orthorhombic La2Pt4In5 [Fmmm, No. 69]
functional: r2SCAN
remark: metallic, and in good metals electrons carry most of the heat
ratio of bulk modulus to shear modulus: 3.13
compressional wave velocity: 3.71 km s⁻¹
shear sound velocity: 1.75 km s⁻¹
mean sound velocity v_m: 1.97 km s⁻¹
Debye characteristic temperature: 207 K
minimal lattice thermal conductivity (k_min): 0.50 W/(m K)

Mn3SnN antiperovskite
functional: r2SCAN
remark: metallic, and in good metals electrons carry most of the heat
ratio of bulk modulus to shear modulus: 1.51
compressional wave velocity: 4.84 km s⁻¹
shear sound velocity: 2.87 km s⁻¹
mean sound velocity v_m: 3.18 km s⁻¹
Debye characteristic temperature: 396 K
minimal lattice thermal conductivity (k_min): 1.0 W/(m K)

cubic CuNi5S8 [F-43m, No. 216]
functional: r2SCAN
remark: metallic, and in good metals electrons carry most of the heat
ratio of bulk modulus to shear modulus: 2.48
compressional wave velocity: 5.82 km s⁻¹
shear sound velocity: 2.98 km s⁻¹
mean sound velocity v_m: 3.34 km s⁻¹
Debye characteristic temperature: 400 K
minimal lattice thermal conductivity (k_min): 1.1 W/(m K)

Ti2AuSn [P4/mmm]
functional: r2SCAN
remark: metallic, and in good metals electrons carry most of the heat
ratio of bulk modulus to shear modulus: 1.98
compressional wave velocity: 4.76 km s⁻¹
shear sound velocity: 2.62 km s⁻¹
mean sound velocity v_m: 2.92 km s⁻¹
Debye characteristic temperature: 331 K
minimal lattice thermal conductivity (k_min): 0.81 W/(m K)

triclinic C20H22N2NiO10S2 [P-1, No. 2]
functional: r2SCAN+rVV10
ratio of bulk modulus to shear modulus: 2.04
compressional wave velocity: 4.43 km s⁻¹
shear sound velocity: 2.41 km s⁻¹
mean sound velocity v_m: 2.69 km s⁻¹
Debye characteristic temperature: 376 K
minimal lattice thermal conductivity (k_min): 1.1 W/(m K)

triclinic Ca2(Se2O5)(SeO3) [P-1, No. 2]
functional: r2SCAN
ratio of bulk modulus to shear modulus: 1.70
compressional wave velocity: 4.34 km s⁻¹
shear sound velocity: 2.49 km s⁻¹
mean sound velocity v_m: 2.76 km s⁻¹
Debye characteristic temperature: 333 K
minimal lattice thermal conductivity (k_min): 0.85 W/(m K)

rhombohedral TiRuF6 [R-3, No. 148]
functional: r2SCAN+U
ratio of bulk modulus to shear modulus: 0.79
compressional wave velocity: 3.87 km s⁻¹
shear sound velocity: 2.66 km s⁻¹
mean sound velocity v_m: 2.90 km s⁻¹
Debye characteristic temperature: 367 K
minimal lattice thermal conductivity (k_min): 0.92 W/(m K)

orthorhombic CsU2O6 [Imma, No. 74]
functional: r2SCAN+U
ratio of bulk modulus to shear modulus: 1.71
compressional wave velocity: 4.50 km s⁻¹
shear sound velocity: 2.58 km s⁻¹
mean sound velocity v_m: 2.87 km s⁻¹
Debye characteristic temperature: 317 K
minimal lattice thermal conductivity (k_min): 0.74 W/(m K)

BiGaSeO6 [P-31c]
functional: r2SCAN
ratio of bulk modulus to shear modulus: 2.13
compressional wave velocity: 6.10 km s⁻¹
shear sound velocity: 3.28 km s⁻¹
mean sound velocity v_m: 3.66 km s⁻¹
Debye characteristic temperature: 476 K
minimal lattice thermal conductivity (k_min): 1.3 W/(m K)

orthorhombic SrCaRh2Zn [Imm2, No. 44]
functional: r2SCAN
remark: metallic, and in good metals electrons carry most of the heat
ratio of bulk modulus to shear modulus: 2.62
compressional wave velocity: 4.24 km s⁻¹
shear sound velocity: 2.14 km s⁻¹
mean sound velocity v_m: 2.39 km s⁻¹
Debye characteristic temperature: 257 K
minimal lattice thermal conductivity (k_min): 0.62 W/(m K)

beta′-arsenic(III) telluride [P21/m, No. 11]
functional: r2SCAN+rVV10
ratio of bulk modulus to shear modulus: 1.25
compressional wave velocity: 2.91 km s⁻¹
shear sound velocity: 1.81 km s⁻¹
mean sound velocity v_m: 1.99 km s⁻¹
Debye characteristic temperature: 194 K
minimal lattice thermal conductivity (k_min): 0.39 W/(m K)
experimental value: As2Te3 (C2/m): transverse speed of sound = 1 km/s (single crystal), Debye temperature = 179 K (polycrystal, calorimetric, low-temperature specific heat); As2Te3 (amorphous): longitudinal speed of sound = 1.6 km/s (295 K, stress wave across film thickness, picosecond pump-probe)

tetragonal ScCuAs2 [P4/nmm, No. 129]
functional: r2SCAN
remark: metallic, and in good metals electrons carry most of the heat
ratio of bulk modulus to shear modulus: 1.96
compressional wave velocity: 5.21 km s⁻¹
shear sound velocity: 2.87 km s⁻¹
mean sound velocity v_m: 3.20 km s⁻¹
Debye characteristic temperature: 371 K
minimal lattice thermal conductivity (k_min): 0.93 W/(m K)

La3HfAs4 [Cmmm]
functional: r2SCAN+rVV10
remark: metallic, and in good metals electrons carry most of the heat
ratio of bulk modulus to shear modulus: 1.64
compressional wave velocity: 4.67 km s⁻¹
shear sound velocity: 2.71 km s⁻¹
mean sound velocity v_m: 3.00 km s⁻¹
Debye characteristic temperature: 300 K
minimal lattice thermal conductivity (k_min): 0.63 W/(m K)

Na3Mg(CO3)2Cl [Fd-3]
functional: r2SCAN
ratio of bulk modulus to shear modulus: 1.60
compressional wave velocity: 6.42 km s⁻¹
shear sound velocity: 3.74 km s⁻¹
mean sound velocity v_m: 4.15 km s⁻¹
Debye characteristic temperature: 523 K
minimal lattice thermal conductivity (k_min): 1.4 W/(m K)

orthorhombic La3Rh2Cu2Ge2Si2 [Immm, No. 71]
functional: r2SCAN
remark: metallic, and in good metals electrons carry most of the heat
ratio of bulk modulus to shear modulus: 1.73
compressional wave velocity: 5.16 km s⁻¹
shear sound velocity: 2.94 km s⁻¹
mean sound velocity v_m: 3.27 km s⁻¹
Debye characteristic temperature: 360 K
minimal lattice thermal conductivity (k_min): 0.84 W/(m K)

rhombohedral Sc4NiPd2Zn [R-3m, No. 166]
functional: r2SCAN
remark: metallic, and in good metals electrons carry most of the heat
ratio of bulk modulus to shear modulus: 3.29
compressional wave velocity: 5.00 km s⁻¹
shear sound velocity: 2.32 km s⁻¹
mean sound velocity v_m: 2.62 km s⁻¹
Debye characteristic temperature: 300 K
minimal lattice thermal conductivity (k_min): 0.80 W/(m K)

tetragonal ScZrTi2As2 [I4mm, No. 107]
functional: r2SCAN
remark: metallic, and in good metals electrons carry most of the heat
ratio of bulk modulus to shear modulus: 1.61
compressional wave velocity: 6.26 km s⁻¹
shear sound velocity: 3.65 km s⁻¹
mean sound velocity v_m: 4.05 km s⁻¹
Debye characteristic temperature: 462 K
minimal lattice thermal conductivity (k_min): 1.1 W/(m K)

trigonal CaCu2AgAs2 [P-3m1, No. 164]
functional: r2SCAN
remark: metallic, and in good metals electrons carry most of the heat
ratio of bulk modulus to shear modulus: 3.36
compressional wave velocity: 4.02 km s⁻¹
shear sound velocity: 1.85 km s⁻¹
mean sound velocity v_m: 2.09 km s⁻¹
Debye characteristic temperature: 236 K
minimal lattice thermal conductivity (k_min): 0.62 W/(m K)

monoclinic Y3CuTe2 [C2/m, No. 12]
functional: r2SCAN+rVV10
remark: metallic, and in good metals electrons carry most of the heat
ratio of bulk modulus to shear modulus: 2.39
compressional wave velocity: 4.05 km s⁻¹
shear sound velocity: 2.10 km s⁻¹
mean sound velocity v_m: 2.35 km s⁻¹
Debye characteristic temperature: 233 K
minimal lattice thermal conductivity (k_min): 0.51 W/(m K)

Mg2Pd3O8 [C2/m]
functional: r2SCAN
ratio of bulk modulus to shear modulus: 2.62
compressional wave velocity: 6.08 km s⁻¹
shear sound velocity: 3.06 km s⁻¹
mean sound velocity v_m: 3.43 km s⁻¹
Debye characteristic temperature: 455 K
minimal lattice thermal conductivity (k_min): 1.3 W/(m K)

rhombohedral Sr2AuN [R3m, No. 160]
functional: r2SCAN
ratio of bulk modulus to shear modulus: 1.93
compressional wave velocity: 3.50 km s⁻¹
shear sound velocity: 1.94 km s⁻¹
mean sound velocity v_m: 2.16 km s⁻¹
Debye characteristic temperature: 222 K
minimal lattice thermal conductivity (k_min): 0.49 W/(m K)

La4Ga2Si5 [P2/m]
functional: r2SCAN
remark: metallic, and in good metals electrons carry most of the heat
ratio of bulk modulus to shear modulus: 1.44
compressional wave velocity: 5.16 km s⁻¹
shear sound velocity: 3.10 km s⁻¹
mean sound velocity v_m: 3.43 km s⁻¹
Debye characteristic temperature: 356 K
minimal lattice thermal conductivity (k_min): 0.77 W/(m K)

triclinic RbAlAs2O7 [P-1, No. 2]
functional: r2SCAN
ratio of bulk modulus to shear modulus: 1.35
compressional wave velocity: 5.45 km s⁻¹
shear sound velocity: 3.33 km s⁻¹
mean sound velocity v_m: 3.67 km s⁻¹
Debye characteristic temperature: 455 K
minimal lattice thermal conductivity (k_min): 1.2 W/(m K)

rhombohedral In6AsO12 [R-3, No. 148]
functional: r2SCAN
ratio of bulk modulus to shear modulus: 2.36
compressional wave velocity: 5.32 km s⁻¹
shear sound velocity: 2.77 km s⁻¹
mean sound velocity v_m: 3.10 km s⁻¹
Debye characteristic temperature: 404 K
minimal lattice thermal conductivity (k_min): 1.2 W/(m K)

triclinic C15H23NO5 [P1, No. 1]
functional: r2SCAN+rVV10
ratio of bulk modulus to shear modulus: 1.87
compressional wave velocity: 4.14 km s⁻¹
shear sound velocity: 2.31 km s⁻¹
mean sound velocity v_m: 2.58 km s⁻¹
Debye characteristic temperature: 380 K
minimal lattice thermal conductivity (k_min): 1.2 W/(m K)

hexagonal Nb7Fe6B8 [P6/m, No. 175]
functional: r2SCAN
remark: metallic, and in good metals electrons carry most of the heat
ratio of bulk modulus to shear modulus: 1.34
compressional wave velocity: 7.74 km s⁻¹
shear sound velocity: 4.74 km s⁻¹
mean sound velocity v_m: 5.23 km s⁻¹
Debye characteristic temperature: 703 K
minimal lattice thermal conductivity (k_min): 1.9 W/(m K)

CaTiAs [P4/nmm]
functional: r2SCAN
remark: metallic, and in good metals electrons carry most of the heat
ratio of bulk modulus to shear modulus: 1.36
compressional wave velocity: 5.63 km s⁻¹
shear sound velocity: 3.43 km s⁻¹
mean sound velocity v_m: 3.79 km s⁻¹
Debye characteristic temperature: 408 K
minimal lattice thermal conductivity (k_min): 0.91 W/(m K)

Rb2Sb2Se3S [P1]
functional: r2SCAN+rVV10
ratio of bulk modulus to shear modulus: 2.49
compressional wave velocity: 2.41 km s⁻¹
shear sound velocity: 1.23 km s⁻¹
mean sound velocity v_m: 1.38 km s⁻¹
Debye characteristic temperature: 126 K
minimal lattice thermal conductivity (k_min): 0.26 W/(m K)

trigonal Ba2Mg12Ge7 [P-3, No. 147]
functional: r2SCAN
ratio of bulk modulus to shear modulus: 1.24
compressional wave velocity: 5.28 km s⁻¹
shear sound velocity: 3.29 km s⁻¹
mean sound velocity v_m: 3.63 km s⁻¹
Debye characteristic temperature: 382 K
minimal lattice thermal conductivity (k_min): 0.83 W/(m K)

Sc3Ir7P4 [C2/m]
functional: r2SCAN
remark: metallic, and in good metals electrons carry most of the heat
ratio of bulk modulus to shear modulus: 2.34
compressional wave velocity: 5.26 km s⁻¹
shear sound velocity: 2.74 km s⁻¹
mean sound velocity v_m: 3.07 km s⁻¹
Debye characteristic temperature: 372 K
minimal lattice thermal conductivity (k_min): 0.99 W/(m K)

orthorhombic LiBiO3 (lithium bismuthate) [Pccn, No. 56]
functional: r2SCAN
ratio of bulk modulus to shear modulus: 1.75
compressional wave velocity: 4.84 km s⁻¹
shear sound velocity: 2.76 km s⁻¹
mean sound velocity v_m: 3.06 km s⁻¹
Debye characteristic temperature: 401 K
minimal lattice thermal conductivity (k_min): 1.1 W/(m K)

orthorhombic VRhIr4 [Cmmm, No. 65]
functional: r2SCAN
remark: metallic, and in good metals electrons carry most of the heat
ratio of bulk modulus to shear modulus: 1.61
compressional wave velocity: 5.81 km s⁻¹
shear sound velocity: 3.39 km s⁻¹
mean sound velocity v_m: 3.76 km s⁻¹
Debye characteristic temperature: 466 K
minimal lattice thermal conductivity (k_min): 1.2 W/(m K)